Formula	Space group	System	Method	Remark	Result
SrAs2Se3S	P1	P1 order with 59% unlike pairs	PBEsol+D3(BJ)	doubtful: it includes the strain energy of another functional's geometry	E_rel (reference: P1 ordering, 54% unlike pairs) 20.27 meV/atom
orthorhombic CoPt5	Amm2	-	PBEsol+DMFT	-	largest screened d-shell local moment in the paramagnetic phase 1.751 μB; largest instantaneous d-electron local moment 1.977 μB
HgZn4SSe4	R3m	P substituting for Se (site 1 of 4), 1 in 12	HSE	-	theoretical energy separation between the highest filled and lowest empty states 0.000 eV
trigonal Sb4As2Se3	P-3m1	-	optB86b-vdW	-	volumetric mass density 6.03 g/cc; E_compound − E_competing phases 5 meV/atom; DOS at E_F 0.09 per eV per atom
monoclinic ZrSe2S	P2_1/m	-	r2SCAN+rVV10	-	maximum phonon frequency 433 1/cm; highest Γ-point LO phonon wavenumber 420 1/cm; phonon band centre 184 1/cm; Debye temperature θ_D from the average phonon frequency 353 K; largest phonon DOS gap 129 1/cm; zero-point energy 34.2 meV/atom
HfSiO4	I41/amd	Ti on Hf's site next to a vacancy of Si	HSE	the host may rearrange around Ti_Hf–v_Si(+1); a lower state of Ti_Hf–v_Si(+1) may be missing; Ti_Hf–v_Si can rearrange into a lower defect; shallow levels aren't counted	maximum stable charge 1 e
tetragonal MoRu3Al2	P4/mmm	-	PET-OMAD-S (machine-learned potential)	-	enthalpy of formation -0.46 eV/atom
trigonal SrCa2F6	P-3m1	-	a hybrid's calculation of manganese's light (HSE06 ΔSCF on r2SCAN+U's structure, scaled to measurement)	-	E_em(Mn²⁺) 2.43 eV